DFT results

According to PBE, NdIr2 [Fd-3m] has a lattice parameter a of 7.687 Å. When it is measured, a = 7.605 Å (diffraction).
At the r2SCAN level, BaSrZnIn [F-43m] shows a theoretical E$_{g}$ of 0.00 eV.
According to HSE06, RhMn$_{2}$B$_{2}$ [Cmmm] (under +1.5% shear between [010] and [001]) has a net magnetization of 1.57 μ_B/atom.
According to r2SCAN, Sr7V4Te12O41 [P-1] has a net magnetization of 0.00 μ_B/atom.
At the r²SCAN+rVV10 level, amorphous As38S62 (remark: a learned potential made the glass) shows a density ρ of 3.04 g/cm³.
According to Meep, on r²SCAN, IrThSb$_{3}$ [Pbcm] (gap: HSE06) has a mask-induced best-focus difference between two pitches of 9.0 nm and an image contrast of the mask's dense lines of 92.8 %.
At the r2SCAN level, the V$_{Ti}^{0}$ defect in Ti$_{7}$HfBa$_{8}$O$_{24}$ [I4mm] (4b site (0, 0.5, 0.38), under Ti-rich conditions) shows a defect formation enthalpy ΔH$_{f}$ of 13.26 eV.
At the r2SCAN level, NpRb$_{2}$F$_{6}$ [P-31m] shows a valence-band separation E$_{v1}$ − E$_{v2}$ within the VBM spin channel of 0.02 eV.